1. SrRh3Ge2 (P6/mmm): r2SCAN field gradient Vzz (Sr) 5.01 ×10²¹ V/m², field gradient's asymmetry (Sr) 0.00, quadrupole coupling size (Sr) 37.0 MHz, highest NQR line (Sr) 6.16 MHz, field gradient Vzz (Rh) 5.00 ×10²¹ V/m², field gradient's asymmetry (Rh) 0.40
2. Ta2WRh9 (P4/mmm, No. 123): r2SCAN volume 14.3 Å³ per atom
3. KTbS2 (R-3m, No. 166), F-for-S substitution: r2SCAN+rVV10 with HSE06 band edges (remark: 4f levels left out) transition level above valence band (+1/0) 3.13 eV, transition level below conduction band (+1/0) 0.06 eV
4. TiIr3Ga2 (Cmmm): r2SCAN plasma frequency 3.21 eV, rms Fermi velocity 4.11 ×10⁵ m/s, resistivity times mean free path 22.9 ×10⁻¹⁶ Ω m², lowest plasma frequency 0.99 eV, highest plasma frequency 4.02 eV, resistivity times mean free path along best axis 15.0 ×10⁻¹⁶ Ω m²
5. Zr4PdSn (P4/mcc, No. 124): r2SCAN resistivity times mean free path along worst axis 24.5 ×10⁻¹⁶ Ω m²
6. V3Au2 (I4/mmm, No. 139): r2SCAN interband ε2 (0.5 eV) 71, interband ε2 (0.75 eV) 46, interband ε2 (1 eV) 37, interband ε2 (1.25 eV) 34, interband ε2 (1.5 eV) 32, interband ε2 (2 eV) 30
7. NaRbSeO4 (I-4, No. 82): PBEsol lowest optical phonon at the zone centre (negative if imaginary) 31.30 cm⁻¹
8. Pr3RuO7 (Amm2, No. 38): r2SCAN shear modulus 58.2 GPa, Young's modulus 149 GPa, Poisson ratio 0.28, density 6.71 g/cm³, hydrostatic bulk modulus 90.3 GPa, universal anisotropy index 1.7
9. CaYCuTe2S (Cmcm, No. 63): r2SCAN field gradient Vzz (Ca) -0.66 ×10²¹ V/m², field gradient's asymmetry (Ca) 0.90, quadrupole coupling size (Ca) 0.651 MHz, highest NQR line (Ca) 0.127 MHz, field gradient Vzz (Y) 0.90 ×10²¹ V/m², field gradient's asymmetry (Y) 0.73
10. ZnGa4Al4 (I4/mmm, No. 139): r2SCAN mean Bader basin volume (Zn) 15.6 Å³, mean Bader basin volume (Ga) 18.4 Å³, mean Bader basin volume (Al) 14.4 Å³
11. Fe2(SO4)3 (R-3): r2SCAN+U volume 12.9 Å³ per atom; vs observed: volume = 12.77 Å³/atom (diffraction)
12. Fe5CoGaGe (P4/mmm): r2SCAN with spin-orbit coupling in second variation orbital moment of the most magnetic atom in r2SCAN 0.049 μB
13. NiRh4Zn2Sn (P4/mmm, No. 123): r2SCAN field gradient Vzz (Ni) 2.21 ×10²¹ V/m², field gradient's asymmetry (Ni) 0.00, quadrupole coupling size (Ni) 8.64 MHz, highest NQR line (Ni) 4.32 MHz, field gradient Vzz (Rh) 0.54 ×10²¹ V/m², field gradient's asymmetry (Rh) 0.15
14. chalcopyrite cadmium germanium diarsenide: r2SCAN + SOC (remark: The undoped crystal's own electrons and holes change the coefficient by 10 μV/K or more up to 10¹⁹ per cm³ at 600 K and up to 10¹⁹ at 900 K, and the second set's often at heavier doping and lower temperature too. Those values, of which some even have their sign reversed, hang on the gap, and on giving electrons and holes the same relaxation time. r2SCAN usually makes a gap too narrow. HSE06 gives these bands a gap of 0.52 eV) undoped conductivity over relaxation time (a, 300 K) 0.034 ×10¹⁸ per Ω m s, undoped conductivity over relaxation time (a, 600 K) 0.34 ×10¹⁸ per Ω m s, undoped conductivity over relaxation time (a, 900 K) 0.97 ×10¹⁸ per Ω m s, undoped conductivity over relaxation time (c, 300 K) 0.063 ×10¹⁸ per Ω m s, undoped conductivity over relaxation time (c, 600 K) 0.54 ×10¹⁸ per Ω m s, undoped conductivity over relaxation time (c, 900 K) 1.4 ×10¹⁸ per Ω m s
15. LiReO2F4 (P-42_1m, No. 113): r2SCAN and r2SCAN+rVV10 (remark: signs depend on the cell's orientation) ions' part of the Pockels coefficient (r41) 0.56 pm/V, ions' part of the Pockels coefficient (r63) 0.14 pm/V
16. Na4Er3YSe8 (R-3m, No. 166): r2SCAN+rVV10 nearest neighbours (Er–Se) 2.83 Å, nearest neighbours (Y–Se) 2.86 Å, nearest neighbours (Na–Se) 2.98 Å
17. Zn16GeSi7O32 (Cm, No. 8): r2SCANh volume 12.4 Å³ per atom
18. NaAs4O6Br (Pnma, No. 62): r2SCAN+rVV10 energy above hull 0.0 meV/atom, cohesive energy 4.06 eV/atom, density 4.24 g/cm³
19. CrMn2Fe5 (I4/mmm): r2SCAN reflectance (450 nm) 50 %, reflectance (550 nm) 54 %, reflectance (633 nm) 59 %, reflectance (650 nm) 60 %
20. Ti2TaIr (P4_2/mmc, No. 131): r2SCAN resistivity times mean free path along worst axis 13.8 ×10⁻¹⁶ Ω m²
21. Cs2CaPu3O12 (P-1): r2SCAN+U net spin moment (with spin-orbit coupling) 1.88 μB per formula unit
22. NaMgAs (P4/nmm, No. 129): HSE06 + SOC undoped Seebeck coefficient (a, 900 K) -588 μV/K, undoped Seebeck coefficient (c, 900 K) -860 μV/K
23. KBePuSe3 (P2_1/m, No. 11): r2SCAN+rVV10 sizes of spin moments (with spin-orbit coupling, Pu) 4.63 μB, net spin moment (with spin-orbit coupling) 4.86 μB per formula unit
24. Rb3AlS3 (C2/m, No. 12): r2SCAN+rVV10 electrons per atom (filled shells, Rb 4p) 6.0, band centre from the valence band top (filled shells, Rb 4p) -10.24 eV, electrons per atom (filled shells, Al 3p) 1.7, electrons per atom (filled shells, S 3p) 5.1, band centre from the valence band top (filled shells, S 3p) -1.12 eV
25. ordered Ba2Zn0.5Cd0.5 (Cmmm, No. 65): PET-OMat-S (machine-learned potential) lowest optical phonon at the zone centre (negative if imaginary) 42.62 cm⁻¹
26. ZrTiCuAu (P4mm): r2SCAN mean Bader charge (Zr) 0.77 e, mean Bader charge (Ti) 0.96 e, mean Bader charge (Cu) -0.52 e, mean Bader charge (Au) -1.21 e
27. orthorhombic distrontium silicate: r2SCAN formation energy -3.29 eV per atom; vs observed: formation enthalpy = -3.3617 eV/atom (298 K)
28. Pt2Bi3Sb (P2_1, No. 4): r2SCAN+rVV10 formation energy -0.33 eV per atom
29. Ba2Cu6P5 (I4/mmm): r2SCAN mean Bader charge (Ba) 1.34 e, mean Bader charge (Cu) 0.28 e, mean Bader charge (P) -0.88 e
30. MgNi2O3 (Immm, No. 71), evaluated at temperature T = 600 K: r2SCAN+U frequency below which heat is carried in 100 nm grains (50%) 136 cm-1, frequency below which heat is carried in 100 nm grains (90%) 342 cm-1
31. V2O3 (divanadium trioxide) (P-1, No. 2): r2SCAN+U electron mass (at 23° from [110]) 5.9 m_e, electron mass (at 4° from [101]) 18 m_e
32. Cr3AlC2 (P6_3/mmc, No. 194): r2SCAN field gradient Vzz (Al) -4.05 ×10²¹ V/m², field gradient's asymmetry (Al) 0.00, quadrupole coupling size (Al) 14.4 MHz, highest NQR line (Al) 4.31 MHz, field gradient Vzz (C) 0.41 ×10²¹ V/m², field gradient's asymmetry (C) 0.00